Calculated properties

r2SCAN+SOC run on YCoB2 (space group Pnma) finished: magnetocrystalline anisotropy constant = 0.12 MJ/m³, magnetic anisotropy energy (MAE) = 0.035 meV per magnetic atom
r²SCAN run on CoReB (space group Pnma, no. 62) finished: Vzz at the Re nucleus = -11.2 ×10²¹ V/m², rhenium electric field gradient (EFG) asymmetry parameter = 0.99, Re quadrupolar coupling magnitude = 524 MHz, max. NQR freq. (Re) = 139 MHz, Vzz at the Co nucleus = 2.97 ×10²¹ V/m², cobalt electric field gradient (EFG) asymmetry parameter = 0.60
r²SCAN run on PdRh3Sc4 (space group R-3m, no. 166) finished: mean net atomic charge of Sc from Bader analysis = 1.58 e, mean net atomic charge of Rh from Bader analysis = -1.63 e, mean net atomic charge of Pd from Bader analysis = -1.42 e
r2SCAN0 run on PbCuAsS3 (space group Pmn21) finished: atomic volume = 23.2 Å³ per atom; vs experiment: volume 22.49 Å³/atom (diffraction)
r2SCAN+U+rVV10 run on MnRb4Br6 (space group R-3c, no. 167), 300 K finished: cutoff frequency for 50% of the phonon heat transport in 100 nm grains = 28 cm^-1, cutoff frequency for 90% of the phonon heat transport in 100 nm grains = 79 cm^-1
r2SCAN+rVV10 run on C2H6AlF4N5 (space group Fdd2, no. 43) finished: Vzz at the Al nucleus = 0.93 ×10²¹ V/m², aluminum electric field gradient (EFG) asymmetry parameter = 0.78, Al quadrupolar coupling magnitude = 3.30 MHz, max. NQR freq. (Al) = 0.904 MHz
r²SCAN run on AlInZnS4 (space group I-4, no. 82), 300 K finished: lattice thermal conductivity along the a axis = 9.7 W/m-K, lattice thermal conductivity along [010] = 9.7 W/m-K, lattice thermal conductivity along the c axis = 11 W/m-K
r2SCAN+rVV10 run on Ba5Sn2Sb6 (space group Pbam), 121Sb Mössbauer spectrum finished: average isomer shift relative to InSb = 0.10 mm/s